Q: What does PET-OMat-S (machine-learned potential) give for PtPdTe4 in P-3m1 (remark: without LO-TO splitting)?
A: The highest-frequency Γ mode without LO–TO splitting is 183 1/cm.

Task: estimate the HISS result for V2MoFe in Fm-3m (remark: without LO-TO splitting).
Answer: highest-frequency Γ mode without LO–TO splitting 298 1/cm

Q: What does HSE06 hybrid DFT give for Y3Zr in Pm-3m (remark: without LO-TO splitting)?
A: The highest-frequency Γ mode without LO–TO splitting is 152 1/cm.

Q: What does HSE06 hybrid DFT give for monoclinic ordered Na0.5Li0.5AuF4 in C2/m (biaxial ε∥ = +2.4%, (001) plane) (remark: without LO-TO splitting)?
A: The highest-frequency Γ mode without LO–TO splitting is 613 1/cm.

Q: What does r2SCANh give for orthorhombic barium dititanate (BaTi2O5) in Pnma (remark: without LO-TO splitting)?
A: The highest-frequency Γ mode without LO–TO splitting is 924 1/cm.
Experimentally, BaTi2O5 (C2) has a highest zone-centre phonon of 881.5 cm⁻¹ (confocal Raman).

Task: estimate the SevenNet-l3i5 (machine-learned potential) result for tetragonal SiNbO4 in I-4m2 (remark: without LO-TO splitting).
Answer: highest-frequency Γ mode without LO–TO splitting 752 1/cm

Q: What does MACE-MPA-0 (machine-learned potential) give for Mg2Zn5S7 in R3m (remark: without LO-TO splitting)?
A: The highest-frequency Γ mode without LO–TO splitting is 365 1/cm.

Task: estimate the r2SCAN meta-GGA result for monoclinic PdGaTeO6 in C2/c (remark: without LO-TO splitting).
Answer: highest-frequency Γ mode without LO–TO splitting 697 1/cm